Computed values

Experiment gives KOH (P21/m) a formation enthalpy of -424.7 kJ/mol, or -1.467 eV/atom (298 K). When potassium hydroxide (KOH) (space group P2$_{1}$/c) is calculated with r2SCAN, the heat of formation is -1.44 eV per atom.
We ran PBE on AlSi7 (space group I-42m) and found that its V/N is 21.2 Å³ per atom.
We ran HSE06 on BiCO2I3 (space group P4mm) and found that its calculated bandgap is 1.43 eV.
In experiments on NbN (P63/mmc), a = 2.97, c = 5.55 Å (δ'). In experiments on NbN (δ, cubic, B1 (rock-salt), Fm-3m), the density is 8.47 g/cm³ (calculated from X-ray lattice constants). When δ′-niobium nitride (space group P6$_{3}$/mmc) is calculated with PBE, the cell parameter a is 2.985 Å, the lattice parameter c is 5.571 Å, the ρ is 8.261 g/cm^3, the average nearest-neighbor distance is 2.216 Å and the separation of the closest pair of atoms is 2.216 Å.
When Li$_{2}$FeN$_{2}$ (space group Ibam) (double counting: following, kelvin: 600) is calculated with PBEsol+DMFT at 600 K, the proportion of states on the magnetic ions at the poorer edge of the DMFT band gap, defined as 0 if the gap is absent or set by a broad band is 0.0 % and the mean long-time local moment on iron in dynamical mean-field theory is 1.2 μ_B.
We ran LDA on InGaNAs (space group R3m) and found that its average DOS within approximately ±0.2 eV of the Fermi level is 0.270 states/eV per atom.
When zircon-type lutetium phosphate is calculated with PBEsol, the electron effective mass m* is 0.46 mₑ.
As measured, Ba2ZnS3 (Pnma) has a band gap of 3.18 eV (powder, optical absorption spectrum). We ran HSEsol on Ba$_{2}$ZnS$_{3}$ (space group Cmcm) and found that its calculated bandgap is 2.85 eV.